Computed values

HSE06 gives BiFe2Cl8 [C2/m] a calculated band gap of 0.19 eV.
PBEsol+DMFT predicts that Ca2Co2N3 [C2/m] (at 10 GPa) has a largest lasting moment of a d shell in the paramagnet of 0.401 μB, a largest instantaneous moment of a d shell of 1.629 μB and a mass enhancement of the quasiparticles of 1.496.
SevenNet-0 (machine-learned potential) gives Sc4Se [No. 64] a formation energy of -0.62 eV per atom.
r²SCAN predicts that Y3Fe2Si3 [No. 63] has a net magnetic moment of 0.00 μB per atom.
r²SCAN predicts that Ag2Cu2F5 [No. 8] has a magnetisation of 0.099 T and a spin polarisation at Fermi level of -100 %.
PBEsol predicts that CaB2GeO6 [No. 148] has a lowest optical phonon at the zone centre (negative if imaginary) of 180.9 cm⁻¹, a mean electronic relative permittivity of 3.362, a long-wavelength refractive index (mean over directions) of 1.833 and a birefringence (extraordinary less ordinary index) of -0.139.
r²SCAN predicts that SrIr2P2 [No. 154] has a lattice thermal conductivity in its best direction at 300 K by the Boltzmann equation in r2SCAN of 9.43 W/(m K).
WC predicts that K2SiCl6 [No. 225] has a formation energy of -1.72 eV per atom.
r²SCAN gives RbNaTa2O6 [No. 123] a quadrupole coupling size (Na) of 0.159 MHz, a highest NQR line (Na) of 0.079 MHz, a field gradient Vzz (Ta) of -1.01 ×10²¹ V/m², a field gradient's asymmetry (Ta) of 0.00, a quadrupole coupling size (Ta) of 77.6 MHz and a highest NQR line (Ta) of 16.6 MHz.
HSE06 with spin–orbit coupling predicts that CuAu-ordered Ga0.5Al0.5As [No. 115] has a undoped Seebeck coefficient (a, 900 K) of -482 μV/K and a undoped Seebeck coefficient (c, 900 K) of -392 μV/K.
r²SCAN with HSE06 band edges predicts that P vacancy in Ga3Al2P3S3 [Pmm2] (site 1c at 0.5 0 0.74) (remark: further charges may be stable) has a transition level above valence band (-1/-3) of 2.28 eV and a transition level below conduction band (-1/-3) of 0.39 eV.
r²SCAN predicts that LaCuSi2 [No. 63] has an electrons per atom (filled shells, Si 3p) of 2.9 and a band centre from the Fermi level (filled shells, Si 3p) of -3.62 eV.
B3PW91 gives RbI [No. 216] a calculated smallest direct gap of 5.376 eV. In the lab, RbI (rocksalt, Fm-3m) shows a band gap of 6.1 eV.
r²SCAN predicts that Ta2InC [No. 194] has a wavelength (dip in reflectance) of 600 nm and a reflectance (dip in reflectance) of 44 %.
HSE06 gives alpha-Cu3(AsO4)2 [No. 14] a calculated band gap of 3.79 eV.
r²SCAN gives CaScF5 [No. 15] a volume of 15.4 Å³ per atom.
r²SCAN+rVV10 gives M′-fergusonite-structured YTaO4(−111) with a Re(0001) overlayer (remark: this method failed a lab check: a work of adhesion's change between two substrates) a work of separation of 1.60 J/m², a work of adhesion (at most twice the metal's surface energy) of 1.60 J/m² and a contact angle of 120 degrees.
r²SCAN gives Sr2Cu3InGa4 [No. 115] (remark: metallic, and in good metals electrons carry most of the heat) a bulk over shear modulus of 1.93, a longitudinal sound speed of 4.23 km/s, a transverse sound speed of 2.34 km/s, a mean sound speed of 2.60 km/s, a Debye temperature of 286 K and a minimum lattice thermal conductivity of 0.67 W/(m K).
HSE06 predicts that WCu4Al3 [No. 139] (remark: without LO-TO splitting) has a highest zone-center phonon frequency of 360 cm⁻¹.
r²SCAN predicts that the (120) wurtz-stannite Cu2CdSiS4 surface (top layer CuS, then CdS and S, from the bulk band edges) has a surface electron affinity of 3.57 eV.
r²SCAN gives MgIn [No. 8] a states at the Fermi level per eV per atom of its element (In 5s) of 0.13 and a states at the Fermi level per eV per atom of its element (In 5p) of 0.44.
r²SCAN+rVV10 predicts that C22H28N6O8Zn [No. 2] has an elastic constant (C45) of -6.9 GPa, an elastic constant (C46) of -2.0 GPa and an elastic constant (C56) of -2.0 GPa.
r²SCAN+rVV10 predicts that C4H10BrNO [No. 14] has a mean Bader basin volume (C) of 7.7 Å³, a mean Bader basin volume (H) of 5.6 Å³, a mean Bader basin volume (O) of 13.4 Å³, a mean Bader basin volume (N) of 10.2 Å³ and a mean Bader basin volume (Br) of 41.8 Å³.
r²SCAN+rVV10 gives Cs2MgCdBr6 [No. 166] an electron mass (in the ab plane) of 0.33 m_e and an electron mass (along c) of 1.1 m_e.